{"compound": "Zr4CuP", "space_group": "P4/mcc, No. 124", "system": "S at the P position, substitution level 1/4", "method": "DFT-PBEsol", "density of states N(E) averaged over approximately EF ± 0.4 eV [states/eV per atom]": 0.875}
{"compound": "CrMnFe", "space_group": "P-3m1", "method": "DFT (r2SCAN)", "mean Bader effective charge QB of Cr [e]": 0.18, "mean Bader effective charge QB of Mn [e]": 0.04, "mean Bader effective charge QB of Fe [e]": -0.22}
{"compound": "Ni2Si contact to Si(001), with segregated H", "method": "r²SCAN with HSE06 band edges", "remark": "this method failed its lab check", "Schottky barrier Φn [eV]": 0.55, "Schottky barrier Φp [eV]": 0.57}
{"compound": "GeSiSe4", "space_group": "P2221", "method": "r²SCAN+rVV10", "heat of formation [eV per atom]": -0.4}
{"compound": "Be2Si2P3As", "space_group": "C2, No. 5", "method": "DFT (LDA)", "heat of formation [eV per atom]": -0.3}
{"compound": "K3TiV2O8", "space_group": "C2/m, No. 12", "method": "r²SCAN+U shifted to the HSE06 gap", "RI at 589 nm (along b)": 2.52}
{"compound": "Na3CrH6", "space_group": "R-3", "method": "DFT (r2SCAN)", "E_VBM − E_VBM(opposite spin) [eV]": 0.65, "E_CBM(opposite spin) − E_CBM [eV]": 0.16}
{"compound": "CaLaNi2", "space_group": "Amm2", "method": "DFT (r2SCAN)", "remark": "metallic, and in good metals electrons carry most of the heat", "K/G": 2.30, "longitudinal sound velocity vL [km/s]": 3.58, "shear wave velocity [km/s]": 1.88, "vm [km/s]": 2.10, "Debye temp. [K]": 222, "minimum lattice contribution to the thermal conductivity [W/(m·K)]": 0.52}
{"compound": "Pt3As2", "space_group": "C2/c, No. 15", "method": "DFT (r2SCAN)", "CIELAB lightness L*": 79, "redness (a*)": 1, "b* coordinate in CIELAB colour space": 1, "CIELAB chroma": 2}
{"compound": "CsMnIO6", "space_group": "P312, No. 149", "method": "DFT (r2SCAN)", "average Bader volume per Cs atom [Å^3]": 36.9, "average Bader volume per Mn atom [Å^3]": 6.8, "average Bader volume per I atom [Å^3]": 8.7, "average Bader volume per O atom [Å^3]": 15.0}
{"compound": "P-3m1 MgI2(0001) on P-3m1 SrMg2Bi2(0001)", "method": "r²SCAN+rVV10 with HSE06 band edges", "valence band offset Ev(film) − Ev(substrate) [eV]": -3.60, "conduction band offset Ec(film) − Ec(substrate) [eV]": -0.0308}
{"compound": "lithium hexafluoromolybdate(IV) (Li2MoF6)", "space_group": "P312, No. 149", "system": "-1.5% biaxial strain in (0001), no Poisson relaxation", "method": "DFT (r2SCAN)", "magnetization M [μB/atom]": 0.2}
{"compound": "LaY4Pd5", "space_group": "P4/mmm, No. 123", "method": "DFT (r2SCAN)", "remark": "metallic, and in good metals electrons carry most of the heat", "K/G": 3.24, "longitudinal sound velocity vL [km/s]": 4.09, "shear wave velocity [km/s]": 1.91, "vm [km/s]": 2.16, "Debye temp. [K]": 229, "minimum lattice contribution to the thermal conductivity [W/(m·K)]": 0.56}
{"compound": "CsGdZnSe3", "space_group": "Cmcm, No. 63", "method": "r²SCAN+rVV10", "occupied Zn 3d band centre relative to the VBM [eV]": -6.36, "4p orbital population per Se atom (occupied states)": 4.9, "occupied Se 4p band centre relative to the VBM [eV]": -1.68}
{"compound": "Ga4PBiSb2", "space_group": "Pmm2, No. 25", "method": "DFT (LDA)", "minimum optical phonon frequency ω_min at the Γ point (imaginary modes negative) [cm^-1]": 38.88}
{"compound": "quadruple perovskite SrCu3Sn4O12", "method": "hybrid DFT (HSE06)", "high-frequency dielectric constant": 4.28, "real part of the refractive index": 2.07, "Δn": 0.000, "optical reflectivity at photon energies below Eg": 0.121, "high-frequency polarizability α∞ [Å³ per formula unit]": 28.4}
{"compound": "Sc4NiRh2Ag", "space_group": "R-3m, No. 166", "method": "DFT (r2SCAN)", "heat of formation [eV per atom]": -0.7}
{"compound": "mercury selenide (HgSe)", "space_group": "P6_3/mmc, No. 194", "method": "DFT (r2SCAN)", "remark": "doubtful", "density of states N(E) averaged over approximately EF ± 0.2 eV [states/eV per atom]": 0.269}
{"compound": "ScRu2Sb", "space_group": "Fm-3m", "method": "DFT (r2SCAN)", "K/G": 1.72, "longitudinal sound velocity vL [km/s]": 6.06, "shear wave velocity [km/s]": 3.46, "vm [km/s]": 3.85, "Debye temp. [K]": 455, "minimum lattice contribution to the thermal conductivity [W/(m·K)]": 1.1}
{"compound": "SrSnSeS", "space_group": "Pmm2, No. 25", "method": "HSE06 + spin-orbit coupling", "undoped a-axis Seebeck coefficient at room temperature [μV/K]": -218, "undoped a-axis Seebeck coefficient at 600 K [μV/K]": -133, "undoped a-axis Seebeck coefficient at 900 K [μV/K]": -125, "undoped b-axis Seebeck coefficient at room temperature [μV/K]": 687, "undoped b-axis Seebeck coefficient at 600 K [μV/K]": 446, "undoped b-axis Seebeck coefficient at 900 K [μV/K]": 374}
{"compound": "Al2Se3", "space_group": "Cc", "system": "+2% biaxial strain in the (001) plane", "experimental value": "unstrained Al2Se3 (Cc): band gap = 3.1 eV", "method": "HISS", "calculated energy band gap [eV]": 3.4}
{"compound": "Ca2RuIr3Si4", "space_group": "P-4m2, No. 115", "method": "DFT (r2SCAN)", "atomic volume [Å3/atom]": 17}
{"compound": "plutonium oxychloride (PuOCl)", "space_group": "P4/nmm, No. 129", "method": "PBEsol+U", "calculated energy band gap [eV]": 1.3}
{"compound": "Pd2S3", "space_group": "Pmmn, No. 59", "method": "DFT (r2SCAN)", "heat of formation [eV per atom]": -0.3}
{"compound": "I-4 Ni3P(110) on Fm-3m MgO(100)", "method": "r²SCAN+rVV10 with HSE06 band edges", "remark": "this method failed a lab check: a barrier's change between two metals on one substrate", "Schottky barrier Φn [eV]": 3.02, "Schottky barrier Φp [eV]": 3.68}
{"compound": "ZnScCrS4", "space_group": "Imma, No. 74", "system": "calculated at 600 K", "method": "DFT (r2SCAN)", "lattice thermal conductivity along the a axis [W/(m·K)]": 5.2, "κL along b [W/(m·K)]": 5.4, "LTC along the c-axis [W/(m·K)]": 5.4}
{"compound": "ScSbO3", "space_group": "C2/m, No. 12", "method": "DFT-PBEsol", "ε(0)": 47}
{"compound": "Sr2V2O7", "space_group": "C2/m", "system": "electrons", "method": "HSE06 + spin-orbit coupling", "maximum S²σ/τ at room temperature [×10¹⁰ W/(m K² s)]": 13, "maximum S²σ/τ at 600 K [×10¹⁰ W/(m K² s)]": 18, "maximum S²σ/τ at 900 K [×10¹⁰ W/(m K² s)]": 16}
{"compound": "Sc6IrSe2", "space_group": "P-62m, No. 189", "method": "DFT (r2SCAN)", "scandium 3d density of states at the Fermi energy per eV per scandium atom": 1.13, "iridium 5d density of states at the Fermi energy per eV per iridium atom": 0.46, "selenium 4p density of states at the Fermi energy per eV per selenium atom": 0.046}
{"compound": "Mg3Rh2Ga", "space_group": "Fd-3m, No. 227", "method": "DFT (r2SCAN)", "mean Bader effective charge QB of Mg [e]": 1.49, "mean Bader effective charge QB of Rh [e]": -2.28, "mean Bader effective charge QB of Ga [e]": 0.11}
{"compound": "NiPt2", "space_group": "P-3m1, No. 164", "method": "DFT (r2SCAN)", "magnetization M [μB/atom]": 0.0}
{"compound": "ScPdGa", "space_group": "P-6m2, No. 187", "method": "DFT (LDA)", "density of states N(E) averaged over approximately EF ± 0.2 eV [states/eV per atom]": 0.586, "mean Fermi velocity ⟨vF⟩ [10⁵ m/s]": 4.412}